Calculated properties

tetragonal BaInGeF [P4/nmm, no. 129] by r2SCAN+rVV10 -> width of the energy range where the principal components of Re ε differ in sign 0.49 eV, ⟨ε_2^inter⟩ (800–2500 nm) 0.49
tetragonal Ga2SiS [I-42d, no. 122], Si on the S site (Si_S) by the study of a defect (r2SCAN, against HSE06's band edges) -> mid-gap defect formation energy in the most favourable chemical-potential limit 0.98 eV
monoclinic Na2Cu2(P2O7)F2 [C2/c, no. 15] by r2SCAN meta-GGA -> second-order elastic constant C11 115 GPa, second-order elastic constant C12 29.8 GPa, second-order elastic constant C13 32.9 GPa, second-order elastic constant C22 77.7 GPa, second-order elastic constant C23 54.0 GPa, second-order elastic constant C33 106 GPa
SrMg4O5 [C2/m], +4.5% biaxial strain in the (001) plane, other dimensions held by GGA-PBEsol -> average electron effective mass 0.31 mₑ
trigonal ordered ZrS0.5Se0.5Te [P3m1, no. 156], -3% biaxial strain in the (0001) plane by HSE06 hybrid DFT -> calculated E_g 0.00 eV
3R-AgInO2, -0.8% biaxial strain in the (11-20) plane by M08-SO -> calculated E_g 4.51 eV [measured: unstrained AgInO2 (3-layer polytype, R-3m): band gap = 2.05 eV (powder, diffuse reflectance)]
CaTiF6 [Fm-3m], electrons by HSE06 + spin-orbit coupling (remark: The electrons are so heavy that they may hop rather than move in bands, which the calculation assumes) -> largest ratio of power factor to scattering time at 300 K 20 ×10¹⁰ W/(m K² s), largest ratio of power factor to scattering time at 600 K 16 ×10¹⁰ W/(m K² s), largest ratio of power factor to scattering time at 900 K 12 ×10¹⁰ W/(m K² s)
rhombohedral Sr3Ca3SnS8 [R-3m, no. 166], -1.5% uniaxial strain along [11-20] by GGA-PBEsol (remark: doubtful) -> ε(0) 11.1
orthorhombic Mn3C2 [Cmcm, no. 63] by r2SCAN meta-GGA -> mean atomic volume 9.2 Å³/atom
Cd4Te3Se [Pmm2] by r2SCAN + spin-orbit coupling (remark: The undoped crystal's own electrons and holes change the coefficient by 10 μV/K or more up to 10¹⁸ per cm³ at 900 K, and the second set's often at heavier doping and lower temperature too. Those values hang on the gap, and on giving electrons and holes the same relaxation time. r2SCAN usually makes a gap too narrow. HSE06 gives these bands a gap of 1.16 eV) -> intrinsic electrical conductivity divided by the relaxation time at 600 K 0.0011 ×10¹⁸ per Ω m s, intrinsic electrical conductivity divided by the relaxation time at 900 K 0.028 ×10¹⁸ per Ω m s
orthorhombic MoW2ZrS6Te2 [Imm2, no. 44] by r2SCAN+D3(BJ) -> density of states within about 0.4 eV of the Fermi energy 0.404 states/eV per atom, energy of mixing ΔE_mix (reference states: W3ZrS6Te2 and Mo3ZrS6Te2, both in space group Imm2) 12.73 meV atom⁻¹
tetragonal LuOI [P4/nmm, no. 129] by r2SCAN+rVV10 -> K_0 40 GPa